Computed values

crystal  symmetry  system  theory  result  expt.
MgSe2  Pnnm  -  r²SCAN  lowest optical phonon at the zone centre (negative if imaginary) 56.04 cm⁻¹; mean linear thermal expansion coefficient at 300 K 11.47 10⁻⁶/K; mean Grüneisen parameter at 300 K 1.095; heat capacity at constant pressure at 300 K 70.95 J/(mol K); entropy at 298.15 K 102.18 J/(mol K)  -
PtCuSb2  P-3m1, No. 164  -  GGA-PBEsol  lowest optical phonon at the zone centre (negative if imaginary) 74.98 cm⁻¹; mean linear thermal expansion coefficient at 300 K 12.41 10⁻⁶/K; thermal expansion coefficient across the c axis at 300 K 15.09 10⁻⁶/K; thermal expansion coefficient along the c axis at 300 K 7.060 10⁻⁶/K; mean Grüneisen parameter at 300 K 1.984; heat capacity at constant pressure at 300 K 100.00 J/(mol K)  -
tetragonal MgH2  -  -  PET-OMAD-S (machine-learned potential)  lowest optical phonon at the zone centre (negative if imaginary) 176.8 cm⁻¹; mean linear thermal expansion coefficient at 300 K 7.065 10⁻⁶/K; thermal expansion coefficient across the c axis at 300 K 5.196 10⁻⁶/K; thermal expansion coefficient along the c axis at 300 K 10.80 10⁻⁶/K; mean Grüneisen parameter at 300 K 0.559; heat capacity at constant pressure at 300 K 36.00 J/(mol K)  heat capacity = 35.4 J/(mol K) (single crystal, 298 K)
sylvanite AuAgTe4  -  -  GGA-PBEsol  lowest optical phonon at the zone centre (negative if imaginary) 47.22 cm⁻¹; mean linear thermal expansion coefficient at 300 K 12.14 10⁻⁶/K; mean Grüneisen parameter at 300 K 0.888; heat capacity at constant pressure at 300 K 147.90 J/(mol K); entropy at 298.15 K 281.52 J/(mol K)  -
TaB  Cmcm  -  GGA-PBEsol  lowest optical phonon at the zone centre (negative if imaginary) 171.6 cm⁻¹; mean linear thermal expansion coefficient at 300 K 4.716 10⁻⁶/K; mean Grüneisen parameter at 300 K 1.539; heat capacity at constant pressure at 300 K 37.60 J/(mol K); entropy at 298.15 K 37.48 J/(mol K)  heat capacity = 47.34 J/(mol K) (CrB type)
CSi2  I-4m2, No. 119  -  GGA-PBEsol  lowest optical phonon at the zone centre (negative if imaginary) 153.7 cm⁻¹; mean linear thermal expansion coefficient at 300 K 0.017 10⁻⁶/K; mean Grüneisen parameter at 300 K 0.004; heat capacity at constant pressure at 300 K 51.12 J/(mol K); entropy at 298.15 K 44.58 J/(mol K)  -
delafossite AgAlO2  R-3m  at 6 GPa  r²SCAN  lowest optical phonon at the zone centre (negative if imaginary) 92.43 cm⁻¹; thermal expansion coefficient across the c axis at 300 K 7.106 10⁻⁶/K; heat capacity at constant pressure at 300 K 71.48 J/(mol K); entropy at 298.15 K 66.72 J/(mol K)  -
La2AsTe  P4/mmm, No. 123  -  GGA-PBEsol  lowest optical phonon at the zone centre (negative if imaginary) 63.09 cm⁻¹; mean linear thermal expansion coefficient at 300 K 10.83 10⁻⁶/K; thermal expansion coefficient across the c axis at 300 K 10.77 10⁻⁶/K; thermal expansion coefficient along the c axis at 300 K 10.94 10⁻⁶/K; mean Grüneisen parameter at 300 K 1.649; heat capacity at constant pressure at 300 K 99.80 J/(mol K)  -
ScVO4  Cmcm, No. 63  -  PET-OMAD-S (machine-learned potential)  lowest optical phonon at the zone centre (negative if imaginary) 128.9 cm⁻¹; mean linear thermal expansion coefficient at 300 K 5.971 10⁻⁶/K; mean Grüneisen parameter at 300 K 0.599; heat capacity at constant pressure at 300 K 110.70 J/(mol K); entropy at 298.15 K 108.54 J/(mol K)  ScVO4 (zircon, I41/amd): linear thermal expansion coefficient = 12.95 10⁻⁶/K (along c, 293 to 1473 K, high-temperature XRD)
defect chalcopyrite CdAl2Te4  -  -  PET-OMAD-S (machine-learned potential)  lowest optical phonon at the zone centre (negative if imaginary) 50.67 cm⁻¹; mean linear thermal expansion coefficient at 300 K 8.716 10⁻⁶/K; mean Grüneisen parameter at 300 K 0.611; heat capacity at constant pressure at 300 K 165.27 J/(mol K); entropy at 298.15 K 284.13 J/(mol K)  -
MgS  P63mc  started as P63mc  GGA-PBEsol  lowest optical phonon at the zone centre (negative if imaginary) 43.60 cm⁻¹; mean linear thermal expansion coefficient at 300 K 4.319 10⁻⁶/K; thermal expansion coefficient across the c axis at 300 K 4.399 10⁻⁶/K; thermal expansion coefficient along the c axis at 300 K 4.159 10⁻⁶/K; mean Grüneisen parameter at 300 K 0.468; heat capacity at constant pressure at 300 K 43.92 J/(mol K)  MgS (Fm-3m): heat capacity = 45.6 J/(mol K) (298 K); MgS (cubic, Fm-3m): linear thermal expansion coefficient = 14.6 10⁻⁶/K
CuPt-ordered InAs0.5Sb0.5  -  -  PET-OMAD-S (machine-learned potential)  lowest optical phonon at the zone centre (negative if imaginary) 39.38 cm⁻¹; mean linear thermal expansion coefficient at 300 K 4.414 10⁻⁶/K; thermal expansion coefficient across the c axis at 300 K 3.913 10⁻⁶/K; thermal expansion coefficient along the c axis at 300 K 5.415 10⁻⁶/K; mean Grüneisen parameter at 300 K 0.470; heat capacity at constant pressure at 300 K 48.12 J/(mol K)  -
Sc4Sb3Se  Pm-3m, No. 221  -  PET-OMAD-S (machine-learned potential)  lowest optical phonon at the zone centre (negative if imaginary) 61.46 cm⁻¹; mean linear thermal expansion coefficient at 300 K 14.28 10⁻⁶/K; mean Grüneisen parameter at 300 K 1.853; heat capacity at constant pressure at 300 K 193.92 J/(mol K); entropy at 298.15 K 276.96 J/(mol K)  -
L12 TiAl3  Pm-3m  -  PET-OMAD-S (machine-learned potential)  lowest optical phonon at the zone centre (negative if imaginary) 250.1 cm⁻¹; mean linear thermal expansion coefficient at 300 K 10.66 10⁻⁶/K; mean Grüneisen parameter at 300 K 1.306; heat capacity at constant pressure at 300 K 89.88 J/(mol K); entropy at 298.15 K 95.24 J/(mol K)  TiAl3 (I4/mmm): linear thermal expansion coefficient = 14 10⁻⁶/K; TiAl3 (I4/mmm): heat capacity = 90.48 J/(mol K) (powder, 298.15 K, adiabatic calorimetry), standard entropy = 94.56 J/(mol K) (298 K)
AgBiF4  P4/mmm  -  r²SCAN  lowest optical phonon at the zone centre (negative if imaginary) 68.63 cm⁻¹; mean linear thermal expansion coefficient at 300 K 22.84 10⁻⁶/K; thermal expansion coefficient across the c axis at 300 K 20.93 10⁻⁶/K; thermal expansion coefficient along the c axis at 300 K 26.66 10⁻⁶/K; mean Grüneisen parameter at 300 K 2.196; heat capacity at constant pressure at 300 K 144.42 J/(mol K)  -
ZnCd2SeTe2  P3m1  -  GGA-PBEsol  lowest optical phonon at the zone centre (negative if imaginary) 26.54 cm⁻¹; mean linear thermal expansion coefficient at 300 K 6.409 10⁻⁶/K; mean Grüneisen parameter at 300 K 0.649; heat capacity at constant pressure at 300 K 145.86 J/(mol K); entropy at 298.15 K 270.72 J/(mol K)  -
CaGe  Cmcm, No. 63  -  GGA-PBEsol  lowest optical phonon at the zone centre (negative if imaginary) 93.47 cm⁻¹; mean linear thermal expansion coefficient at 300 K 15.20 10⁻⁶/K; mean Grüneisen parameter at 300 K 1.392; heat capacity at constant pressure at 300 K 49.08 J/(mol K); entropy at 298.15 K 70.24 J/(mol K)  -
magnesite (MgCO3)  -  pressurized to 5 GPa  PET-OMAD-S (machine-learned potential)  lowest optical phonon at the zone centre (negative if imaginary) 227.9 cm⁻¹; mean linear thermal expansion coefficient at 300 K 8.058 10⁻⁶/K; mean Grüneisen parameter at 300 K 1.150; heat capacity at constant pressure at 300 K 74.50 J/(mol K); entropy at 298.15 K 61.45 J/(mol K)  MgCO3 (R-3c) at ambient pressure: heat capacity = 75.52 J/(mol K) (298 K), standard entropy = 65.7 J/(mol K) (298 K); MgCO3 (calcite type, R-3c) at ambient pressure: linear thermal expansion coefficient = 11 10⁻⁶/K (mean, one-third of volume expansion); MgCO3 (magnesite, R-3c) at ambient pressure: Grüneisen parameter = 1.4 (macroscopic thermodynamic value)
RbSbO2  C2/c, No. 15  -  GGA-PBEsol  lowest optical phonon at the zone centre (negative if imaginary) 53.97 cm⁻¹; mean linear thermal expansion coefficient at 300 K 33.54 10⁻⁶/K; mean Grüneisen parameter at 300 K 1.155; heat capacity at constant pressure at 300 K 88.32 J/(mol K); entropy at 298.15 K 126.44 J/(mol K)  -
B20 RhSi  -  -  r²SCAN  lowest optical phonon at the zone centre (negative if imaginary) 113.0 cm⁻¹; mean linear thermal expansion coefficient at 300 K 9.120 10⁻⁶/K; mean Grüneisen parameter at 300 K 2.354; heat capacity at constant pressure at 300 K 45.18 J/(mol K); entropy at 298.15 K 50.54 J/(mol K)  -
Ir3Ge  I4/mcm, No. 140  -  GGA-PBEsol  lowest optical phonon at the zone centre (negative if imaginary) 75.12 cm⁻¹; mean linear thermal expansion coefficient at 300 K 7.092 10⁻⁶/K; mean Grüneisen parameter at 300 K 2.364; heat capacity at constant pressure at 300 K 97.88 J/(mol K); entropy at 298.15 K 140.68 J/(mol K)  -
La2S2Se  Immm, No. 71  -  GGA-PBEsol  lowest optical phonon at the zone centre (negative if imaginary) 51.20 cm⁻¹; mean electronic relative permittivity 5.899; mean linear thermal expansion coefficient at 300 K 4.857 10⁻⁶/K; mean Grüneisen parameter at 300 K 0.602; heat capacity at constant pressure at 300 K 118.60 J/(mol K); entropy at 298.15 K 188.00 J/(mol K)  -
Y2Hf2O7  C2/m  -  GGA-PBEsol  lowest optical phonon at the zone centre (negative if imaginary) 62.55 cm⁻¹; mean linear thermal expansion coefficient at 300 K 0.667 10⁻⁶/K; mean Grüneisen parameter at 300 K 0.094; heat capacity at constant pressure at 300 K 216.1 J/(mol K); entropy at 298.15 K 243.1 J/(mol K)  -
ordered Ge0.25Si0.75O2  P2/m, No. 10  -  r²SCAN  lowest optical phonon at the zone centre (negative if imaginary) 212.8 cm⁻¹; mean linear thermal expansion coefficient at 300 K 4.165 10⁻⁶/K; mean Grüneisen parameter at 300 K 1.228; heat capacity at constant pressure at 300 K 43.80 J/(mol K); entropy at 298.15 K 28.527 J/(mol K)  -